{"formula": "Pt16ZrBi", "sg": "C2/m", "xc": "PET-OMat-S (machine-learned potential)", "cell volume per atom [Å³ per atom]": 16.3}
{"formula": "S", "sg": "P21/c", "xc": "rev-vdW-DF2", "cell volume per atom [Å³ per atom]": 24.9, "experiment": "S (Fddd): volume = 25.52 Å³/atom (diffraction)"}